First-principles data

* AlN (Fm-3m), at 5 GPa: PBEsol calculated lowest direct bandgap 5.855 eV; vs lab value: AlN (F-43m): smallest direct gap 5.93 eV (film, spectroscopic ellipsometry)
* TaZr2C3 (Immm): HSE06 density of states within about 0.2 eV of the Fermi energy 0.193 states/eV per atom
* Zn6Hf2Sc (P6/mmm): r²SCAN Fermi-level density of states g(E_F) in the presence of SOC 0.51 per eV per atom, cohesive energy per atom with spin-orbit coupling (SOC) 3.09 eV/atom
* Zn2CaSr3 (P4mm): r²SCAN B_0 21 GPa
* Ca4Mg3In (R-3m): r²SCAN bare intraband plasma frequency ħω_p 4.76 eV, unscreened plasma energy (minimum over polarisation directions) 4.70 eV, ħω of the lowest plasmon 10.00 eV, localized surface plasmon resonance quality factor −ε_1/ε_2 at 633 nm 0.52, solar energy absorption of an opaque layer 34 %, visible light transmittance of a 10 nm film 34 %
* KTlI2 (R3m), +4.5% uniaxial strain along [11-20], other dimensions held: SG4 lowest ω_opt(Γ) (< 0 if imaginary) 33.34 cm^-1, relative permittivity ε_r (electronic contribution, averaged over directions) 3.918, isotropically averaged refractive index n(λ → ∞) 1.980
* WScF6 (Fm-3m): WC volume per atom 16.4 Å^3/atom
* OsFeO4 (P-421m): r²SCAN calculated band gap 0.10 eV
* Rh3MnSr2Sb4 (P-4m2): r²SCAN max. atomic-sphere spin moment m_s 4.02 μB
* RbLi2CeBr6 (R-3): r²SCAN+U Rb 4p electron count per atom (filled states) 6.0, normalized first moment of the occupied Rb 4p projected density of states about the VBM -10.53 eV, Ce 5d electron count per atom (filled states) 1.6, Ce 4f electron count per atom (filled states) 1.2, normalized first moment of the occupied Ce 4f projected density of states about the VBM -0.17 eV, Br 4p electron count per atom (filled states) 5.5
* tungstia (P212121): r²SCAN n (E ∥ a) 2.345, refractive index n_b (E ∥ b) 2.440, refractive index for polarisation parallel to the c-axis 2.140; vs lab value: WO3 (P21/c): refractive index 2.5 (single crystal, 298 K, mean of principal indices, modified Chaulnes method)
* AuAg2F3 (C2/m): r²SCAN (remark: has imaginary modes; may be too low, without LO-TO splitting) highest lattice vibrational frequency 405 cm^-1